Simulation summary

We ran RPBE on ordered Cd0.5Hg0.5Se [P3m1, No. 156] and found that its volume is 30.9 Å³ per atom. We ran r²SCAN on VTlF6 [R-3m, No. 166] and found that its volume is 15.4 Å³ per atom. When KW2O6 [P4/mmm] is calculated with r²SCAN, the volume is 12.8 Å³ per atom. When YNiRuGe2 [I-4m2] is calculated with r²SCAN, the volume is 16.7 Å³ per atom. Experimentally, AgAlO2 (P63/mmc) has a volume of 11.09 Å³/atom (diffraction). We ran MACE-MPA-0 (machine-learned potential) on silver aluminate (AgAlO2) [P3m1, No. 156] and found that its volume is 12.8 Å³ per atom. We ran r²SCAN on Fe4SrO7 [P312, No. 149] and found that its volume is 12.7 Å³ per atom. Experiment gives Hf (P63/mmc) a volume of 22.38 Å³/atom (diffraction). When Hf [Fm-3m] is calculated with PBE, the volume is 22.6 Å³ per atom. We ran PBE0 on CsTlF2 [Fd-3m] and found that its volume is 25.0 Å³ per atom. In experiments on InP (F-43m), the volume is 25.27 Å³/atom (diffraction). We ran LDA on indium phosphide (InP) and found that its volume is 24.6 Å³ per atom. We ran r2SCAN+rVV10 on SrZnH [Pnma] and found that its volume is 20.4 Å³ per atom. We ran r²SCAN on NbCsN2 [Fd-3m, No. 227] and found that its volume is 22.0 Å³ per atom. When MnZnCa3O6 [R-3c, No. 167] is calculated with r²SCAN, the volume is 11.5 Å³ per atom. We ran r²SCAN on MgBeSi [P63/mmc] and found that its volume is 15.4 Å³ per atom. We ran HSEsol on ZnRbAs [P63/mmc, No. 194] and found that its volume is 27.7 Å³ per atom. We ran PBEsol on Sr3Ge2C6H3 [R3m] and found that its volume is 14.6 Å³ per atom. When TiO2 (P42/mnm) is measured, the volume is 10.38 Å³/atom (diffraction). When rutile (titanium dioxide) is calculated with PBEsol+U, the volume is 10.6 Å³ per atom. When RuBiSr2O6 [P21/c, No. 14] is calculated with r²SCAN, the volume is 14.2 Å³ per atom. When RuSc2La4Si3 [Immm, No. 71] (no spin) is calculated with r²SCAN, the volume is 25.2 Å³ per atom. In the lab, HfRu (Pm-3m) shows a volume of 16.90 Å³/atom (diffraction). We ran r²SCAN on B2 HfRu [Pm-3m] and found that its volume is 16.9 Å³ per atom. When MgTeO4 [P2/c, No. 13] is calculated with HSE06, the volume is 11.0 Å³ per atom. When CsRhF4 [C2/c] is calculated with r²SCAN, the volume is 16.4 Å³ per atom. When Zr2Sr3O7 [I4/mmm, No. 139] is calculated with r²SCAN, the volume is 14.9 Å³ per atom. When unstrained GaSrSiH (P3m1) is measured, the volume is 19.00 Å³/atom (diffraction). We ran r2SCAN+D3(BJ) on GaSrSiH [P3m1, No. 156] (+1% biaxial strain in the (0001) plane) and found that its volume is 18.7 Å³ per atom. We ran r2SCAN+rVV10 on Sn5Ge2As2Te10 [Cm, No. 8] and found that its volume is 29.7 Å³ per atom. When Be3Mn4 [P6/mmm, No. 191] is calculated with r²SCAN, the volume is 10.6 Å³ per atom. We ran r²SCAN on Ga5P6H3 [P1, No. 1] and found that its volume is 17.9 Å³ per atom. We ran r²SCAN on NaLaTi2O6 [Cmcm] and found that its volume is 12.2 Å³ per atom. When Cs2PdP2 [Cmcm] is calculated with r2SCAN+rVV10, the volume is 31.2 Å³ per atom. We ran PBEsol on SnCo4Mg [F-43m, No. 216] and found that its volume is 13.0 Å³ per atom. When PtCaN [Pmmm, No. 47] is calculated with r2SCAN+rVV10, the volume is 16.6 Å³ per atom. We ran r²SCAN on BeCu2SiSe4 [I-42m, No. 121] and found that its volume is 19.7 Å³ per atom. When ScSbO4 [Cmmm] is calculated with HSE06, the volume is 11.8 Å³ per atom.